Crystal, Space group, Theory, Bulk modulus B [GPa], experiment
tetragonal Ti2CoNiPt2Al2, "P-4m2, #115", r2SCAN, 191, -
rhombohedral BiSbTeSe2, "R3m, #160", r2SCAN+rVV10, 34, "BiSbTeSe2 (alloy, R-3m): bulk modulus = 46.5 GPa (high-pressure X-ray diffraction)"
tetragonal ScPtNiZn, "I-4m2, #119", PBEsol, 158, -
orthorhombic LaY3As4, "Cmmm, #65", PET-OMat-S (machine-learned potential), 70, -
orthorhombic MgPdIr2O6, "Cmmm, #65", r2SCAN, 209, -
ZrTi2B6, R-3m, PBEsol, 257, -
PtC8S4F12, P21/c, r2SCAN+D4, 11, -
hexagonal V4CN3, "P-6m2, #187", r2SCAN, 336, -
MgHgZn2S4, P3m1, PBEsol, 66, -
hexagonal TaS (tantalum monosulfide), "P-6m2, #187", r2SCAN, 210, -
orthorhombic SrV3Sb4, "Fmmm, #69", PBEsol, 72, -
rhombohedral CaTiSi2Se6, "R3, #146", r2SCAN, 23, -